DFT results

According to r2SCAN+U, NaMn2F6 in Pc has a volume of 13.1 Å³/atom. At the revPBE level, calcium copper selenide (CaCuSe2) in P4/mmm, No. 123 shows a volume of 24.1 Å³/atom. According to DFT (r2SCAN), sodium thallium sulfide (Na5TlS4) in P2_12_12, No. 18 has a volume of 24.7 Å³/atom. At the EAM (force field) level, the Co-Cu-Al compound CoCuAl3 in P3m1, No. 156 shows a volume of 15.7 Å³/atom. According to DFT (LDA), zircon-type yttrium orthovanadate has a volume of 12.6 Å³/atom. Experiment gives it a volume of 13.28 Å³/atom (diffraction). At the DFT (r2SCAN) level, the Os-Pt compound Os2Pt in R-3m, No. 166 shows a volume of 14.4 Å³/atom. According to PET-OMAD-S (machine-learned potential), beta-cristobalite SiO2 in I-42d (-4.5% biaxial strain in the (110) plane) has a volume of 14.0 Å³/atom. When unstrained SiO2 (P3121) is measured, the volume is 12.62 Å³/atom (diffraction). According to DFT (r2SCAN), silver copper gallium selenide (AgCuGa2Se4) in I-4, No. 82 has a volume of 23.3 Å³/atom. According to DFT (r2SCAN), monoclinic lithium carbonate has a volume of 9.6 Å³/atom. Experimentally, it has a volume of 9.74 Å³/atom (diffraction). At the r2SCAN+U level, lithium cobalt fluoride (Li2CoF4) in I4/mmm, No. 139 shows a volume of 10.0 Å³/atom. At the DFT (r2SCAN) level, alpha-titanium in P6_3/mmc, No. 194 (9 GPa) shows a volume of 16.2 Å³/atom. In experiments on Ti (P63/mmc) at ambient pressure, the volume is 17.66 Å³/atom (diffraction). According to PET-OMat-S+D3(BJ) (machine-learned potential), ordered Mg0.5Zn0.5O in P-4m2, No. 115 (+1.6% (100) biaxial strain) has a volume of 12.2 Å³/atom.